compound, source, unit cell volume [Å³]
"C10H11NO2 (P21, 48 atoms per cell, 293 K, diffraction)", measured, 452.1
"NpS (NaCl type, Fm-3m, 8 atoms per cell, 298 K)", measured, 168.8
"Mn3Al2(SiO4)3 (spessartine, Ia-3d, 160 atoms per cell)", measured, 1569
"HoSbTe (tetragonal layered, square-net Sb, P4/nmm, 6 atoms per cell, single crystal, 273 K, single-crystal XRD)", measured, 163.6
"NdRe2 (MgZn2 type (C14), P63/mmc, Z = 4)", measured, 218.6
"C9H9NO2 (P-1, Z = 2, 150 K, diffraction)", measured, 386.6
"MnB2 (P6/mmm, Z = 1, powder, 300 K, X-ray diffraction)", measured, 23.78
"Cu (fcc, Fm-3m, 4 atoms per cell)", measured, 46.95